formula	symmetry	system	measured	functional	remark	result
La2Pd3ZnAs4	P-4m2	-	-	DFT (r2SCAN)	-	5d-projected local density of states at the Fermi level per eV per lanthanum atom 0.33; 4f-projected local density of states at the Fermi level per eV per lanthanum atom 0.14; 4d-projected local density of states at the Fermi level per eV per palladium atom 0.33; 3d-projected local density of states at the Fermi level per eV per zinc atom 0.011; 4s-projected local density of states at the Fermi level per eV per arsenic atom 0.053; 4p-projected local density of states at the Fermi level per eV per arsenic atom 0.39
bismuth tungstate (Bi2WO6)	Aea2, no. 41	-	-	HSE06 with spin-orbit coupling	-	uniaxial spin fraction at the CB edge (HSE06) 92 %; HSE06 spin splitting at the conduction band minimum 152 meV; Eg (HSE06+SOC) 3.48 eV; uniaxial share of the spin texture around the valence band maximum, calculated with HSE06 75 %; spin splitting at the top of the valence band with the HSE06 hybrid functional 0.000 meV; HSE06 k-linear spin-splitting coefficient at the VBM 0.06 eV Å
NiTaF6	Fm-3m, no. 225	-	-	mBEEF	-	net magnetic moment μ 0.2 μB per atom
HfPt2Zn3	P6/mmm, no. 191	-	-	DFT (r2SCAN)	-	elastic shear modulus 65.7 GPa; modulus of elasticity 175 GPa; Poisson's ratio 0.33; ρ_calc 13.4 g/cc; bulk modulus under hydrostatic loading 172 GPa; universal anisotropy 0.26
digallium pentatelluride (Ga2Te5)	I4/m, no. 87	ε_biax = -2.4% in the (001) plane	-	DFT (PBEsol)	-	elastic strain energy 7.210 meV/atom; avg. in-plane stress (+ = tension) -1.615 GPa
LaZn3As3	Pnma	neutral As vacancy, site 4c at 0.14 0.25 0.57, As-rich	-	DFT (r2SCAN)	-	formation energy before relaxation 2.61 eV
NdZn(111)/CdF2(111) interface, fit 2	-	-	-	r2SCAN+rVV10	-	shortest nearest-neighbour distance across the interface 2.03 Å; potential step due to the interface dipole -2.12 eV
PdRhO4	Fdd2, no. 43	-	-	DFT (r2SCAN)	-	4d-projected local density of states at the Fermi level per eV per palladium atom 0.14; 4d-projected local density of states at the Fermi level per eV per rhodium atom 0.40; 2p-projected local density of states at the Fermi level per eV per oxygen atom 0.14
cubic perovskite lead titanate	-	-	-	HSE12	-	lowest optical phonon frequency at Γ (imaginary shown as negative) -177.3 cm⁻¹
NbTe5	Cmcm, no. 63	Hf incorporated on the Nb sublattice, substituted fraction x = 1/6	-	optB88-vdW	doubtful: it includes the strain energy of another functional's geometry	energy of substitution -1.5 eV
Ag6ZnGa	P-1, no. 2	-	-	DFT (r2SCAN)	-	volume per atom 18 Å³ per atom
lithium indium diselenide (LiInSe2)	Pna21, no. 33	evaluated at temperature T = 300 K	thermal conductivity 4.9 W/(m K) (295 K)	r2SCAN+rVV10	-	κ_lat (a axis) 4.6 W m-1 K-1; κ_lat (b axis) 4.6 W m-1 K-1; lattice thermal conductivity along [001] 5.9 W m-1 K-1